triclinic Co2Mn3SnP6O24 (No. 1) was studied in r2SCAN+U, where its cell volume per atom equals 12 Å3/atom.
Within r²SCAN, DyMn2Ge2 (I4/mmm) (remark: 4f levels left out) is found to have a calculated E_gap of 0.0 eV.
Within r²SCAN, monoclinic Co4Ti3As4 (No. 6) is found to have a largest magnetic moment from the spin density integrated over an atomic sphere of 1.07 μB.
Within r2SCAN+rVV10 with HSE06 band edges, P-421m BaS3(100) on Fm-3m RbBr(100), fit 2 is found to have a valence-band offset (film minus the substrate) of 1.43 eV and a conduction-band offset (film minus the substrate) of -1.48 eV.
trigonal IrRhFe (No. 156) was studied in r2SCAN+SOC, where its Fe orbital magnetic moment (spin quantization axis along c) equals 0.073 μB.
Within r2SCAN+U, Li3V2O2(PO4)2 (P-1) is found to have a n(V 3d) per atom summed over filled states of 3.0, a VBM-referenced center of mass of the occupied V 3d partial DOS of -3.29 eV, a n(P 3p) per atom summed over filled states of 1.0, a VBM-referenced center of mass of the occupied P 3p partial DOS of -7.24 eV, a n(O 2p) per atom summed over filled states of 5.1 and a VBM-referenced center of mass of the occupied O 2p partial DOS of -4.69 eV.
Within r²SCAN, tetragonal Sn8AgCa2 (No. 123) is found to have a CIELAB lightness L* of 92, a CIELAB a* of 0.00, a b* value of 3 and a CIELAB chroma C* of 3.
Within rVV10, orthorhombic ordered TaMo0.5W0.5S4 (No. 25) is found to have a near-Fermi-level density of states (DOS, window half-width ≈ 0.4 eV) of 0.485 states/eV per atom.
Within r²SCAN, orthorhombic RhTmGe (No. 62) is found to have a shortest Rh–Ge distance of 2.52 Å and a shortest Tm–Rh distance of 2.95 Å.
orthorhombic Pb3Pd2RhY2Yb (No. 38) was studied in r²SCAN, where its average Bader charge of Yb equals 1.41 e, its average Bader charge of Y equals 1.69 e, its average Bader charge of Rh equals -0.90 e, its average Bader charge of Pd equals -1.31 e and its average Bader charge of Pb equals -0.43 e.
α-V2O5 (No. 59) (+3% biaxial strain in the (100) plane) was studied in r²SCAN, where its calculated lowest direct band-gap energy E_dir equals 2.619 eV. In experiments on unstrained V2O5 (Pmmn), the smallest direct gap is 2.3 eV (powder, diffuse reflectance).
Within LDA, tetragonal MnH2 (No. 139) (at 10 GPa) (remark: not the ground state) is found to have a magnetization M of 0.0 μB per atom.
Within r²SCAN, trigonal OsTlNaF6 (No. 149) is found to have a n(F 2p) per atom summed over filled states of 5.6 and a VBM-referenced center of mass of the occupied F 2p partial DOS of -5.72 eV.
Within r2SCAN on a learned potential's paths, strontium vacancy migration in orthorhombic HfSrO3 (No. 62) (ion charge: 2, path: the easiest that leads in all three directions) is found to have a 3D migration barrier of 3.56 eV.
Within r2SCAN+U, NiPd3O4 (Pmna) (temperature: 300) is found to have a r2SCAN+U BTE 4ph share of heat-carrying phonon scattering at T = 300 K of 14.0 %, a r2SCAN+U BTE phonon MFP at 50% thermal conductivity accumulation at 300 K of 127.8 nm and a relative increase in r²SCAN+U κ_ph at T = 300 K with isotope scattering switched off of 7.8 %.
hexagonal CuCr3 (No. 194) was studied in GGA-PBEsol, where its density ρ equals 8.028 g/cc, its mean nearest-neighbour distance equals 2.428 Å, its unit cell dimension a equals 5.078 Å, its c lattice constant equals 4.066 Å and its average Cu-site bond length (14 nearest neighbors) equals 2.695 Å.
monoclinic CrK2RbCl6 (No. 14) was studied in r2SCAN+U+rVV10, where its n(Rb 4p) per atom summed over filled states equals 6.0, its VBM-referenced center of mass of the occupied Rb 4p partial DOS equals -8.70 eV, its n(K 3p) per atom summed over filled states equals 6.0, its VBM-referenced center of mass of the occupied K 3p partial DOS equals -11.36 eV, its n(Cr 3d) per atom summed over filled states equals 4.4 and its VBM-referenced center of mass of the occupied Cr 3d partial DOS equals -1.73 eV.
The (101) surface of Ba4WN4Cl2 (P21/m) (ending in Cl (out of BaCl) over half a plane of Ba, Ba (out of BaCl) and BaN2Cl) was studied in r2SCAN+rVV10, where its surface energy equals 0.6 J/m2.
Within r2SCAN+rVV10 shifted to the HSE06 gap, triclinic (C4H6O4)(CH4N2S)2 (No. 2) is found to have a refractive index for 589 nm light polarised at an angle of 28° to the b-axis of 1.60, a refractive index at 589 nm at 39° to the c axis of 1.77 and a 589 nm refractive index along an indicatrix axis inclined at 41° to a of 1.84.
The (0001) surface of Sc3Mg3Rh2 (P-62m) (ending in 3 Sc over Mg3Rh2) was studied in r²SCAN, where its work function φ equals 2.7 eV.
rhombohedral Mo5Mn3Mg2N10 (No. 160) was studied in r²SCAN, where its cell volume per atom equals 10 Å3/atom.
Within r²SCAN, orthorhombic SnPdZr (No. 62) is found to have an opaque-surface solar absorptance α_sol of 46 %, a daylight transmission at 10 nm thickness of 25 %, a spectral width of the hyperbolic regime of 0.00 eV and an average imaginary part of the interband relative permittivity (800–2500 nm) of 36.
triclinic Ga2MnTeSe3 (No. 1) was studied in r2SCAN+rVV10 and PBEsol+U (remark: signs depend on the cell's orientation), where its d21 equals -0.3 pC/N, its d22 equals 0.8 pC/N, its d23 equals -0.3 pC/N, its d24 equals 0.6 pC/N, its d25 equals -1.5 pC/N and its d26 equals 1.2 pC/N.
Within r²SCAN, rhombohedral RuNi3La2 (No. 166) is found to have a cell volume per atom of 17 Å3/atom.
cubic ordered Mg0.75Hg0.25Se (No. 215) was studied in r2SCAN and r2SCAN+rVV10, where its largest electro-optic tensor element r_ij equals 5.18 pm/V, its largest product of the cubed refractive index and the Pockels coefficient equals 63.9 pm/V, its largest n³r divided by the dielectric constant along the field equals 6.93 pm/V and its real part of the refractive index equals 2.31.
pyrochlore Lu2V2O7 (Fd-3m) (at 12 GPa) was studied in GGA-PBEsol, where its wavenumber of the lowest-lying optical phonon at the Brillouin zone centre (negative if imaginary) equals -316.0 cm⁻¹.
Within r²SCAN, Fe_i diffusion in diamond-cubic Si (+1 charge state, unpaired electrons: 3) (remark: The lowest form's or the saddle's largest moves, in the smaller cell and then in HSE06, add up to over 0.8 Å, so HSE06's value is less sure) is found to have an E_mig for 3D diffusion of 0.60 eV.
Within r2SCAN+rVV10, Y2NBr2Cl (C2/m) is found to have a vibrational contribution to the free energy at 50 K of 38 meV/atom, a vibrational contribution to the free energy at 100 K of 34 meV/atom, a vibrational contribution to the free energy at 200 K of 16 meV/atom, a vibrational contribution to the free energy at 298 K of -12 meV/atom, a vibrational contribution to the free energy at 600 K of -139 meV/atom and a vibrational contribution to the free energy at 1000 K of -365 meV/atom.
rhombohedral Al2RaSb2O7 (No. 155) was studied in r²SCAN, where its energy above the convex hull equals 0.0 meV/atom, its E_coh equals 5.34 eV atom⁻¹, its density ρ equals 4.95 g/cc and its E_form (SOC) equals -2.528 eV atom⁻¹.
Within r2SCAN+rVV10 with HSE06 band edges, P63mc MoN(10-11) on P31c Si3N4(10-10) (remark: this method failed a lab check: a barrier's change between two metals on one substrate) is found to have an n-SBH of 4.44 eV and a p-SBH of 1.71 eV.
Within r²SCAN, the (0001) face of hexagonal CuSmSi (No. 194) (half a layer of Sm termination above CuSi) is found to have a surface relaxation Δz of the outer Sm atoms (relative to the slab center, outward positive) of -0.36 Å.
Within r²SCAN, NaZr2(PO4)3 (R-3c) is found to have an rms thermal displacement of O atoms parallel to c at 298 K of 0.112 Å and a √⟨u_⊥c²⟩ of O at 298 K of 0.110 Å.